DFT results

the calcium magnesium indium nitride Ca2Mg2In2N [I41/amd] was studied in r2SCAN, where its mean net atomic charge of Ca from Bader analysis equals 1.35 e, its mean net atomic charge of Mg from Bader analysis equals 1.47 e, its mean net atomic charge of In from Bader analysis equals -1.69 e and its mean net atomic charge of N from Bader analysis equals -2.27 e.
Rh8Cu [I4/mmm] was studied in r2SCAN, where its atomic volume equals 13.6 A^3/atom.
Within r2SCAN, Ta2BC [Cmcm] is found to have a N(EF) with SOC of 0.33 per eV per atom and a SOC-corrected cohesive energy of 7.95 eV atom⁻¹.
the barium strontium indium arsenide Ba2SrIn2As4 [C2/m] was studied in HSE06, where its enthalpy of formation equals -0.99 eV atom⁻¹.
β-Al0.25In0.25Ga1.5O3/β-Al0.5In0.5GaO3 on β-Ga2O3(010) was studied in a dielectric-dependent hybrid+SOC (remark: this method failed a lab check: barrier for holes), where its valence band offset ΔEv (positive if lower in β-Al0.5In0.5GaO3) equals -0.205 eV.
Within r2SCAN+rVV10, C10H9Cl2N3Zn [P-1] is found to have an energy above the convex hull of 186 meV/atom, a cohesive energy per atom of 4.89 eV atom⁻¹ and a theoretical density of 1.87 g/cm3.
Mg2GaO5B [Pbam] (at 300 K) was studied in r2SCAN, where its single-grain lattice thermal conductivity κl (a axis, 100 nm grain) equals 5.3 W/m·K, its intragranular κ_lat along the b axis (grain size 100 nm) equals 5.0 W/m·K and its phonon thermal conductivity in the c direction inside one 100 nm grain equals 14 W/m·K.
Within PBEsol, a neutral Ni vacancy (V_Ni) (next to 4 Co, 6 Ni and 2 Pt) in intermetallic Co2PtNi3 [Amm2] (36-atom cell, from the pure elements) is found to have a defect formation enthalpy ΔHf of 1.51 eV.
Within r2SCAN+rVV10, Y4SnGeTe2 [I-4m2] is found to have a Te 5p partial density of states at the Fermi level per eV per Te atom of 0.046.
Within PBEsol, BaSiN2 [I-42d] is found to have a static relative permittivity of 24.3.
KNaCdO2 [C2/c] was studied in r2SCAN, where its calculated lowest direct bandgap equals 1.63 eV.
Within DSH, a Sr dopant on an Y site (Sr_Y) in calcium yttrium oxide CaY2O4 [Cmcm] (1 in 8) (remark: doubtful) is found to have a calculated largest energy gap near the Fermi level of 3.112 eV.
Within r2SCAN, Ca2Pt4Ga3Bi [P-4m2] is found to have a N(EF) of 0.37 per eV per atom.
Within r2SCAN, intermetallic Y2MgAg6 [C2/m] is found to have an Y 4d partial density of states at the Fermi level per eV per Y atom of 1.09 and an Ag 4d partial density of states at the Fermi level per eV per Ag atom of 0.041.
Within r2SCAN, UIrAl [P-62m] is found to have an enthalpy of formation of -0.81 eV atom⁻¹.
Within r2SCAN+rVV10, C12H14N2O2S2 [P-1] is found to have an electron occupation of the 2p subshell per nitrogen atom of 3.7, a centre of gravity of the occupied N 2p states with respect to the top of the valence band of -6.16 eV, an electron occupation of the 3p subshell per sulfur atom of 4.1 and a centre of gravity of the occupied S 3p states with respect to the top of the valence band of -2.08 eV.
Within r2SCAN, the samarium platinum arsenide SmPtAs [P63/mmc] is found to have a ρ (I ∥ a) at 300 K of 52 μΩ cm and a resistivity parallel to c at 300 K of 55 μΩ cm.
Within r2SCAN, intermetallic Sr4Mg3Pd2 [C2/m] is found to have an average Bader volume of Sr of 27.6 Å3, an average Bader volume of Mg of 26.2 Å3 and an average Bader volume of Pd of 47.4 Å3.
Within r2SCAN, the lanthanum tungsten oxide La2WO6 [C2/c] is found to have an atomic volume of 14.7 A^3/atom. Experiment gives La2WO6 (Pmn21) a volume of 15.04 Å³/atom (298 K, diffraction).
C8H6N2O2 [P-1] was studied in r2SCAN+rVV10, where its bulk modulus B0 equals 16 GPa.
Within r2SCAN, BaZnGa2Si [Imm2] is found to have an interband imaginary permittivity ε″ at 0.5 eV of 61, an interband imaginary permittivity ε″ at 0.75 eV of 26, an interband imaginary permittivity ε″ at 1 eV of 19, an interband imaginary permittivity ε″ at 1.25 eV of 19, an interband imaginary permittivity ε″ at 1.5 eV of 22 and an interband imaginary permittivity ε″ at 2 eV of 23.
Within r2SCAN, MnGeSi2N5 [P21/m] is found to have a theoretical density of 4.18 g/cm3, a decomposition energy ΔEd (compound minus competing phases) of 43 meV/atom and a cohesive energy per atom of 5.29 eV atom⁻¹.
Within r2SCAN, the neodymium copper sulfide NdCuS2 [P21/c] (remark: 4f levels left out) is found to have an energy above the convex hull of 0.0 meV/atom and a theoretical density of 5.66 g/cm3.
ordered YSe0.25S0.75 [P63/mmc] was studied in r2SCAN, where its net magnetic moment μ equals 0.00 μB/atom.